First-principles data

Within rVV10, a free-standing 2D crystal of rhombohedral GeBi2Te4 (#166) (thickness 1 layer) is found to have a cleaving energy of 0.41 J/m^2. Within r2SCAN, for the best-conducting or the mean polarisation, Zr3TlC (Pm-3m) is found to have a ħω_p of the lowest plasmon (most conductive polarisation or polarisation average) of 9.11 eV. orthorhombic IrF5 (#36) was studied in r2SCAN meta-GGA, where its crystal density equals 4.91 g/cc, its energy relative to the most stable decomposition products equals 9 meV per atom and its crystal binding energy relative to isolated atoms equals 3.52 eV/atom. Within PET-OMat-S (machine-learned potential), tetragonal In2BAsSb2 (#119) is found to have a bulk modulus B of 54 GPa. Experimentally, Cs2AgBiBr6 (cubic double perovskite, Fm-3m) at ambient pressure has a = 11.278 Å (300 K, neutron powder diffraction). Cs2AgBiBr6 (Fm-3m) (at 3 GPa) was studied in r2SCAN meta-GGA, where its lattice parameter a equals 10.99 Å, its crystal density equals 5.307 g/cc, its average nearest-neighbour interatomic distance equals 2.949 Å, its shortest Br–X distance (X in the first shell) equals 2.703 Å, its maximum first-shell bond length around bromine equals 2.795 Å and its relative volume variation equals -8.877 %. orthorhombic ScHfNi2H6 (#38) was studied in PBEsol, fully quasi-harmonic, where its PBEsol orientation-averaged coefficient of linear thermal expansion α at 300 K in the full quasiharmonic approximation equals 9.8 ppm/K. Within r2SCAN+rVV10, NaRh2ZnAs (I4/mmm) is found to have a formation energy per atom of -0.51 eV/atom. Within r2SCAN meta-GGA, Se6Br2 (C2) is found to have a net spin moment of 0.00 μB per atom.